| Formula | Symmetry | System | Theory | Remark | Result | measured |
|---|---|---|---|---|---|---|
| Ti2C (dititanium carbide) | P-3m1 | - | OFR2 | - | electronic DOS in a window of about ±0.2 eV centered on the Fermi energy 0.755 states/eV per atom; mean Fermi velocity ⟨v_F⟩ 2.521 10⁵ m/s | - |
| TiRh7 | Fm-3m | biaxially strained by +1% in the (001) plane | r²SCAN+SOC | - | electronic DOS in a window of about ±0.2 eV centered on the Fermi energy 0.867 states/eV per atom; E_strained − E_unstrained 3.568 meV/atom; mean in-plane stress (negative in compression) 4.081 GPa | - |
| AlSb(110) (F-43m)/CdS(110) (F-43m) | - | - | r²SCAN+rVV10 | - | W_sep 1.44 J/m^2; d_min (film–substrate) 2.30 angstrom; interfacial dipole shift 0.00945 eV | - |
| wurtzite gallium mononitride | - | zinc atom occupying a gallium lattice site | HSE06 hybrid DFT | further charges may be stable | emission linewidth at 300 K for electron capture by the 0 charge state 0.37 eV | - |
| PuPt5 | P6/mmm | (10-11) surface, ending in Pt over Pt and Pt | r2SCAN meta-GGA | - | WF 5.12 eV | - |
| NiSeO3 | Pnma | - | HSE06 hybrid DFT | not the ground state | largest local spin magnetic moment μ_spin 1.770 μ_B | ordered moment = 2.11 μB (for Ni, 2.3 K, neutron powder diffraction) |
| LiZn(CO3)(OH) | Pmn21 | fluorine atom occupying an oxygen lattice site, Wyck. 2a, frac. coords. 0 0.53 0.94, most defect-favoring growth limit | r²SCAN with HSE06 band edges | - | defect formation energy of the +1 charge state for E_F at the valence band edge -1.40 eV; defect formation energy of the -1 charge state for E_F at the valence band edge 6.23 eV | - |
| MgGa2SnN4 | I-42m | - | r²SCAN + SOC | - | carrier concentration n = p in the undoped material at 900 K 2.1e+15 cm^-3 | - |
| SrNi4Cu8 | I4/mmm | - | r2SCAN meta-GGA | - | electronic DOS in a window of about ±0.4 eV centered on the Fermi energy 0.602 states/eV per atom | - |
| Ca4MgZn | F-43m | - | r2SCAN meta-GGA | - | V_zz(Zn) 4.25 ×10²¹ V/m²; asymmetry parameter η of the Zn EFG tensor 0.00; Zn quadrupolar coupling constant C_Q (absolute value) 12.5 MHz; highest-frequency Zn NQR line 3.76 MHz | - |
| Li2Cu2O3 | Cmcm | - | r2SCAN meta-GGA | - | enthalpy of formation -1.17 eV per atom | - |
| HfCrGe | Pnma | - | r2SCAN meta-GGA | - | V_zz(Hf) 2.41 ×10²¹ V/m²; asymmetry parameter η of the Hf EFG tensor 0.86; Hf quadrupolar coupling constant C_Q (absolute value) 196 MHz; highest-frequency Hf NQR line 38.7 MHz; V_zz(Cr) -0.67 ×10²¹ V/m²; asymmetry parameter η of the Cr EFG tensor 0.16 | - |